Simulation summary

r²SCAN+U run on KPbCeBr6 (P-31c) finished: per-atom electron population of the occupied K(3p) states = 6.0, occupied K 3p band center relative to the valence band maximum = -13.12 eV, per-atom electron population of the occupied Pb(6s) states = 2.0, occupied Pb 6s band center relative to the valence band maximum = -7.06 eV, per-atom electron population of the occupied Pb(6p) states = 1.3, per-atom electron population of the occupied Ce(5d) states = 1.6
vdW-DF2 run on Ir2PtNiAl2 (P4mm), at the lattice parameters of Co2PtNiAl2 finished: average DOS within approximately ±0.2 eV of the Fermi level = 0.692 states/eV per atom
r²SCAN run on cubic perovskite lithium barium fluoride finished: calculated energy gap = 7.4 eV; vs measured: optical gap 10.08 eV (single crystal, VUV absorption edge)
HSE run on C11H7O3Re (P-1) finished: calculated energy gap = 4.6 eV
r²SCAN+U+rVV10 run on C4H6FeO6 (P212121) finished: minimum H–O interatomic distance = 0.98 angstrom, minimum H–C interatomic distance = 1.09 angstrom, minimum C–O interatomic distance = 1.25 angstrom, minimum Fe–O interatomic distance = 2.04 angstrom
r²SCAN run on NdNi9Si2 (I41/amd) finished: minimum Ni–Si interatomic distance = 2.31 angstrom, minimum Nd–Ni interatomic distance = 3.02 angstrom
r²SCAN+D3(BJ) run on In2Ga6Se7S (P3m1), +1% biaxial (0001) strain at constant perpendicular cell length finished: lowest ω_opt(Γ) (< 0 if imaginary) = 11.08 cm⁻¹
r²SCAN+rVV10 with HSE06 band edges run on zinc-blende indium(III) arsenide (F-43m), Ca atom occupying an In lattice site (Ca_In), under the most favorable growth conditions for the defect finished: defect formation energy at the valence band maximum (q = 0) = 1.94 eV, defect formation energy at the valence band maximum (q = -1) = 1.99 eV
r²SCAN run on Gd2Ir2Cu (Immm) finished: net magnetization = 2.9 μ_B/atom
r²SCAN run on CaGa2Al (Pnma) finished: B_0 = 60 GPa
r²SCAN+U run on FeSnF6 (C2/m) finished: m_e*[010] = 0.58 m₀, electron mass 7° off the ab-plane normal = 0.60 m₀, m_e* at 7° from a = 0.63 m₀
r²SCAN run on Ir2Si (Pnma) finished: Ir 5d PDOS at E_F (states/eV/Ir atom) = 0.58, Si 3p PDOS at E_F (states/eV/Si atom) = 0.078
G0W0 from r²SCAN (with r²SCAN's spin-orbit coupling added) run on Li5TlCl8 (Cmmm) finished: calculated min. direct gap (G0W0, incl. SOC) = 4.83 eV, smallest vertical gap minus band gap by single-shot GW including spin-orbit effects = 0.00 eV
r²SCAN run on La6Rh3Te (P21/m) finished: Drude plasma energy ħΩ_p = 1.66 eV, root mean square (RMS) electron velocity on the Fermi surface = 2.16 ×10⁵ m/s, product of resistivity and mean free path = 42.0 ×10⁻¹⁶ Ω m², minimum unscreened plasma frequency = 1.23 eV, ω_p,max = 2.04 eV, product of bulk resistivity and mean free path (ρ_0λ) along the optimal axis = 29.7 ×10⁻¹⁶ Ω m²
HSE06 with spin–orbit coupling run on Zr2TiNi2Pd2As4 (Pm) finished: intrinsic Seebeck coefficient along the least conductive principal axis at 300 K = 0 μV K⁻¹, intrinsic Seebeck coefficient along the least conductive principal axis at 600 K = -2 μV K⁻¹, intrinsic Seebeck coefficient along the least conductive principal axis at 900 K = -17 μV K⁻¹
PET-OMat-S (machine-learned potential) run on AgCd2InS4 (I-42m), (001)-plane biaxial strain: -1.5% finished: ΔE vs. the undeformed cell = 1.748 meV/atom, mean biaxial stress (tension positive) = -0.733 GPa
HSE06 with spin–orbit coupling run on La4As2O4S5 (P1), holes in the valence band finished: maximum S²σ/τ at 300 K = 7.4 ×10¹⁰ W/(m K² s), maximum S²σ/τ at 600 K = 11 ×10¹⁰ W/(m K² s), maximum S²σ/τ at 900 K = 13 ×10¹⁰ W/(m K² s)
r²SCAN run on K3RuH7 (Fmm2) finished: b-axis hole mass m_h,b = 14 m₀, c-axis hole mass m_h,c = 44 m₀, m_h* along a = 45 m₀
r²SCAN+U run on Sr3ScCrO6 (R-3c) finished: B_0 = 122 GPa
r²SCAN+rVV10 run on Cs2TeI4Cl2 (I4/mmm) finished: electron effective mass m* = 0.39 m₀
r²SCAN run on Bi3PdO7 (C2221) finished: net magnetization = 0.0 μ_B/atom
r²SCAN+rVV10 with HSE06 band edges run on P4/nmm PrSF(001) contacted by Pm-3m ScAl3(100) (remark: this method failed a lab check: a barrier's change between two metals on one substrate; 4f levels left out) finished: electron barrier height = -0.02 eV, hole barrier height = 2.10 eV
r²SCAN with HSE06 band edges run on Ba2SrWO6 (R-3), N atom occupying an O lattice site (N_O) finished: no-phonon line energy for electron trapping by the defect in charge state 0 = 2.57 eV, relaxation energy E_rel (electron capture, initial charge 0) = 1.64 eV, mean phonon energy ħω for electron capture at q = 0 = 44 meV, Huang–Rhys factor S (lower bound, electron capture, q = 0) = 37.4, classical barrier for nonradiative electron capture in the 0 charge state = 0.13 eV, PL band maximum ħω_max for radiative capture of a CBM electron in charge state 0 = 0.93 eV
DFT-LDA run on HfS2BrCl (P1) (remark: doubtful: it includes the strain energy of another functional's geometry) finished: mixing enthalpy with respect to P-1 HfS2Br2 and P-1 HfS2Cl2 = 4.033 meV/atom
r²SCAN run on La2Ga6Al (P-3m1) finished: average La Bader charge = 1.35 e, average Ga Bader charge = -0.62 e, average Al Bader charge = 1.01 e
HSE run on La2I2Br (C2/m) finished: calculated direct band gap = 0.84 eV, calculated band gap including spin-orbit coupling = 0.63 eV
r²SCAN+rVV10 run on Na2AgSbCl6 (R3) finished: hole effective mass m_h* in the (001) plane = 1.1 m₀, c-axis hole mass m_h,c = 0.93 m₀
r²SCAN run on NpS2 (P4/nmm) finished: average DOS within approximately ±0.2 eV of the Fermi level = 0.665 states/eV per atom, spin polarisation near the Fermi level = 72.03 %, max. atomic spin moment m_s = 3.579 Bohr magnetons
HSE run on IrF3 (iridium trifluoride) (Fd-3m) finished: calculated direct band gap = 3.51 eV, calculated band gap including spin-orbit coupling = 3.11 eV, calculated minimum direct band gap with spin-orbit coupling = 3.11 eV
r²SCAN+rVV10 with HSE06 band edges run on P-3m1 MgO2H2(0001)/Fd-3m Ge(100) heterojunction, fit 3 finished: hole barrier from MgO2H2 into Ge = -1.67 eV, electron barrier from Ge into MgO2H2 = 4.21 eV
r²SCAN run on FeNiIr2 (C2/m) finished: calculated energy gap = 0.0 eV
HSE run on FrIrTeO6 (Imma) finished: magnitude of the largest Ir magnetic moment within atomic spheres = 0.80 Bohr magnetons